Simulation summary

Experimentally, SiC (F-43m) has a refractive index of 2.63 (β, at 589 nm). Experimentally, SiC (6-layer polytype, P63mc) has a size of the birefringence of 0.043 (at 589 nm, Thibault's sodium-light value). Calculations on beta-SiC (gap: HSE06, wavelength: 589, thickness: 500) with an independent-particle absorption spectrum (r²SCAN, shifted to HSE06's gap) yield a theoretical blueshift of the optical absorption onset from the electronic band gap of 3.50 eV, a refractive index at a wavelength of 589 nm of 2.53 and a birefringence (λ = 589 nm) of 0.000.

With an independent-particle absorption spectrum (r²SCAN, shifted to G0W0's gap), we obtain for ZrO(O2) [#11] a theoretical blueshift of the optical absorption onset from the electronic band gap of 0.22 eV, a birefringence (λ = 230 nm) of 0.251 and a refractive index at a wavelength of 230 nm of 2.12.